DFT results

compound & space group & method & formation energy [eV per atom] & experimental value \\
\hline
triclinic C₂₈H₂₂Ag₂Cl₂O₈ & P1̄ & r2SCAN+rVV10 & 0.00 & - \\
AlCl3 & C2/m & PET-MAD (a learned potential that was trained on r2SCAN), at its own relaxed structure and not DFT's & -1.79 & formation enthalpy -705.5 kJ/mol (298 K, Kubaschewski thermochemical tables) \\
trigonal Rb₂GdYSe₄ & P3̄m1 & r2SCAN+rVV10 & -2.02 & - \\
cubic CrSbSe & P2₁3 & DFT (r2SCAN) & -0.41 & - \\